Calculated properties

Formula, Symmetry, Case, measured, Method, Remark, Result
Sc12HfAl3, P4/mmm, -, -, r2SCAN, -, modulus of elasticity in shear 41.4 GPa; E 102 GPa; Poisson ratio (ν) 0.24; ρ 3.69 g/cc; K 64.5 GPa; elastic anisotropy (universal index) 0.85
Y2(CN2)3, C2/m, -, -, GW (G0W0@r2SCAN), -, "calculated smallest direct band-gap energy Eg,dir 4.57 eV; Z(VBM) 0.78; renormalisation factor Z at the conduction-band minimum 0.83; calculated band gap with SOC 4.34 eV; calculated direct gap Eg,dir with spin-orbit coupling included 4.57 eV"
HfFe6Ge6, No. 191, -, -, r2SCAN, -, bulk modulus B0 144 GPa
C6H8Cl2CuN2 (001), No. 12, "outermost layer 2 H, subsurface 2 H, from the bulk band edges", -, HSE06, -, CBM depth below vacuum 2.9 eV
K2LiGaAs2, No. 64, -, -, r2SCAN, -, conduction-band effective mass along a 0.17 m0; effective electron mass in the b direction 0.20 m0; me* along c 0.20 m0
CsCdIBr2, No. 11, -, -, r2SCAN+rVV10, -, Vzz at the I nucleus 39.7 ×10²¹ V/m²; η of the EFG at I 0.18; I NQCC (absolute value) 661 MHz; frequency of the uppermost I NQR line 197 MHz
Hf0.25Sc0.75B2, P6/mmm, random alloy, -, r2SCAN, -, E_form -0.9 eV per atom
YTi3Al8, R3m, -, -, LDA, -, atomic volume 16 Å3/atom
Pb2HgZnS4, No. 156, same cell size and shape as Cd2HgZnS4, -, r2SCAN, -, min. optical phonon freq. at Γ (imag. as negative) -50.93 cm-1
Sm2Pd2Pb, No. 127, -, -, r2SCAN, -, unscreened Drude plasma frequency ħω_p 4.02 eV; lowest unscreened intraband plasma energy over electric-field directions 3.45 eV; lowest plasmon frequency 10.67 eV; fraction of incident sunlight absorbed by an opaque specimen 43 %; luminous transmittance T_lum for a 10 nm thin film 28 %; width of the hyperbolic region 0.00 eV
Yb3P6O6N8, P-3, -, -, r2SCAN, -, maximum phonon frequency 1265 cm-1; highest LO phonon frequency at Γ 1265 cm-1; phonon band centre 526 cm-1; θD (from mean phonon frequency) 1010 K; width of the largest phonon bandgap 38 cm-1; zero-point vibrational energy 97.9 meV/atom
Ni2In3 (10-10), No. 164, spin-restricted, -, r2SCAN, -, work function φ 4.3 eV
RbLiSnS2, C2/m, -, -, r2SCAN+rVV10, -, "calculated direct gap Eg,dir with spin-orbit coupling included 1.98 eV"
YNi3Si3, No. 139, -, -, r2SCAN, -, atomic volume 14 Å3/atom
Ca2MnNi2, No. 12, -, -, r2SCAN, -, average Bader charge of Ca 1.27 e; average Bader charge of Mn -0.15 e; average Bader charge of Ni -1.20 e
NASICON-type BaZr4(PO4)6, -, "Cl_{O}, at (0.07, 0.22, 0.7), Wyckoff 18f, defect E_form minimized over allowed chemical potentials", -, r2SCAN with HSE06 band edges, -, midgap formation energy 1.04 eV
KAl2(PO4)2F·4H2O, No. 32, n-type carriers, -, r2SCAN with spin–orbit coupling, -, maximum power factor divided by relaxation time at 300 K 3.1 ×10¹⁰ W/(m K² s); maximum power factor divided by relaxation time at 600 K 8.5 ×10¹⁰ W/(m K² s); maximum power factor divided by relaxation time at 900 K 16 ×10¹⁰ W/(m K² s)
Pb2O3, P21/c, +3% uniaxial strain along [100], "unstrained Pb2O3 (P21/c): static permittivity = 15 (powder, 300 K, dielectric measurement)", PBEsol, doubtful, static dielectric constant ε0 33
Sc4CuTe, No. 11, "I_{Te}, on 1 of 4 sublattice sites", -, LDA, -, density of states within about 0.4 eV of the Fermi energy 1.150 states/eV per atom
Ca6P2NCl3, C2/m, -, -, r2SCAN, -, electron effective mass me* at 8° to [10−1] 0.49 m0; electron effective mass me* at 7° to [101] 0.68 m0; effective electron mass in the b direction 0.72 m0
Zr2AuZn6, P-3m1, -, -, r2SCAN, -, first-neighbor distance r(Zn–Zn) 2.52 Å; shortest Au–Zn distance 2.55 Å; shortest Zr–Zn distance 2.97 Å
Ho6SbO12, No. 148, -, -, "r2SCAN, with independent particles", -, extinction coefficient κ of the film at a wavelength of 193 nm 0.28; index of refraction of the film at 193 nm 2.43
MgPd2Sb, Fm-3m, dilute Cu solute, -, r2SCAN, it replaces Mg; with a chemical potential of -1.15 eV for the replaced atom, solution enthalpy referenced to the pure solute element 0.21 eV
Sc3CoRh2Pt6, No. 12, -, -, r2SCAN, -, lattice parameter along the a axis 9.664 Å; lattice parameter b 5.577 Å; c 6.826 Å; ρ 14.18 g/cc; mean nearest-neighbour distance 2.748 Å; interaxial angle β in the conventional cell 90.06 °